Crystal	Space group	System	Theory	Remark	Result	observed
tetragonal AlCo4Mn3	I4/mmm	-	r2SCAN	-	magnetization M 1.50 μ_B/atom	-
trigonal AlRbAsH	P3m1	-	HSE06	-	calculated band gap 2.86 eV	-
trigonal CoNbTe2	P3m1	2D sheet, 2 layers	LDA	-	cleaving energy 0.36 J m⁻²	-
tetragonal BYF (BaY2F8)	I-42m	-	r2SCAN	-	cell volume per atom 17.6 Å³/atom	-
wurtzite CdSe	P63mc	-	r2SCAN	-	powder d_eff 16.3 pm/V; maximum SHG coefficient d for parallel pump and harmonic polarizations 31.5 pm/V; Miller's delta 0.106 pm/V	-
FrFeS2	C2/c	-	r2SCAN+SOC	-	MAE density 0.15 MJ/m³; magnetocrystalline energy 0.12 meV per magnetic atom	-
SrLaPd4Ge4	P4/mmm	-	r2SCAN	-	elastic stiffness constant C11 163 GPa; elastic stiffness constant C12 53.2 GPa; elastic stiffness constant C13 79.0 GPa; elastic stiffness constant C33 136 GPa; elastic stiffness constant C44 44.9 GPa; elastic stiffness constant C66 28.8 GPa	-
CaCoSi3	I4mm	-	r2SCAN	-	intraband plasma frequency 3.99 eV; rms band velocity at the Fermi level 4.96 ×10⁵ m/s; interconnect figure of merit ρλ 16.1 ×10⁻¹⁶ Ω m²; minimum plasma energy ħω_p 3.71 eV; largest intraband plasma frequency 4.50 eV; resistivity × MFP along the best axis 12.9 ×10⁻¹⁶ Ω m²	-
AlxB1−xAs (x = 0.923)	F-43m	disordered solid solution	HSE06	-	calculated electronic band gap Eg with SOC included 1.91 eV; calculated Eg bowing factor 1.27 eV	-
zinc-blende GeSi	F-43m	-	HSE06+D3	-	calculated Eg^dir 2.86 eV; crystallographic density Dx 4.03 g/cc; energy relative to competing phases 16 meV/atom	-
β-SnS	Cmcm	+1.6% uniaxial strain along [010], other dimensions held	HSEsol	doubtful: the k-points may have missed a band edge, or a crossing of bands	calculated smallest direct gap 1.131 eV	unstrained SnS (orthorhombic puckered-layer (Pmcn), Pnma): smallest direct gap = 1.28 eV (300 K, polarized reflection/transmission)
trigonal Rh2ScSr4O9	P321	-	r2SCAN	-	calculated band gap 0.47 eV	-
Ba2HgS3	Pnma	(101) surface, ending in Hg over 2 S	r2SCAN+rVV10	-	height of occupied surface states above the valence-band maximum (VBM) 0.26 eV; isotropic part of the surface stress tensor (positive for tension) 0.6 N/m	-
orthorhombic RhMo2Ta3 (010) surface	Cmmm	20.1 Å film	HSE06	-	work function Φ 4.89 eV	-
tetragonal Cu2DySi2	I4/mmm	-	r2SCAN	-	density of states at the Fermi level 0.23 per eV per atom	-
orthorhombic WMoZrN3	Imm2	-	PET-OMat-S (machine-learned potential)	-	E_f -0.54 eV per atom	-
Mg2MnAu8	C2/m	-	r2SCAN	-	Vzz(Mg) 0.40 ×10²¹ V/m²; EFG asymmetry parameter η at the Mg site 0.39; size of the Mg NMR quadrupolar coupling CQ 1.92 MHz; position of the highest-frequency peak in the magnesium NQR spectrum 0.561 MHz; Vzz(Mn) -1.09 ×10²¹ V/m²; EFG asymmetry parameter η at the Mn site 0.62	-
SnSiS2Te2	P21	-	rev-vdW-DF2	-	median photon energy of the optical transitions 3.696 eV; energy of mixing ΔE_mix (reference states: SiSTe and SnSTe, both in space group P21/c) 0.890 meV/atom	-
rhombohedral Ga2ZnSe2	R-3m	-	PET-OMat-S (machine-learned potential)	-	min. optical phonon freq. at Γ (imag. as negative) 12.70 cm-1	-
Ru2Ir3B3	P63/mmc	(0001) surface	r2SCAN	-	surface energy γ 2.59 J m⁻²	-
cubic MoGa3O6	Ia-3	-	r2SCAN	-	magnetization M 0.00 μ_B/atom	-
orthorhombic NiV	Cmmm	-	PBEsol	-	cell volume per atom 11.6 Å³/atom	-
Sc3Pd4In4	Immm	-	r2SCAN	-	cell volume per atom 19.7 Å³/atom	-
tetragonal HfGeS	I4/mmm	-	r2SCAN	-	Vzz(Hf) -4.78 ×10²¹ V/m²; EFG asymmetry parameter η at the Hf site 0.00; size of the Hf NMR quadrupolar coupling CQ 389 MHz; position of the highest-frequency peak in the hafnium NQR spectrum 83.5 MHz; Vzz(Ge) -12.1 ×10²¹ V/m²; EFG asymmetry parameter η at the Ge site 0.29	-
orthorhombic Nb2EuO6	Pnma	-	r2SCAN	-	E_hull 0.0 meV/atom; cohesive energy (E_coh) 6.70 eV per atom; crystallographic density Dx 6.20 g/cc	-
tetragonal RuY2	I4/mcm	-	r2SCAN	-	nearest-neighbour Y–Ru distance 2.95 angstrom	-
cubic Ag(110) deposited on trigonal AlAsO4(01-12), lattice match 2	-	-	r2SCAN+rVV10	-	shortest film–substrate distance 2.22 angstrom; potential step due to the interface dipole -2.70 eV	-
rhombohedral MgSc2S	R3m	-	r2SCAN	-	Sc 3d electron count per atom (filled states) 2.0; Sc 3d-band center vs. EF (occupied states) -1.88 eV; S 3p electron count per atom (filled states) 4.7; S 3p-band center vs. EF (occupied states) -5.43 eV	-
cubic GaPtCoSc	F-43m	-	r2SCAN	-	CIE 1976 lightness 75; CIELAB red-green coordinate a* -3; CIELAB b* (+ yellow, − blue) 2; metric chroma C*ab 4	-
CsNa2LaCl6	R3	-	r2SCAN	-	cell volume per atom 30.8 Å³/atom	-
tetragonal Hf4MgN5	I4/m	-	PBEsol	-	cell volume per atom 11.2 Å³/atom	-
orthorhombic In8FeMn3Cu4O20	Pmm2	-	r2SCAN	-	magnetization M 0.00 μ_B/atom	-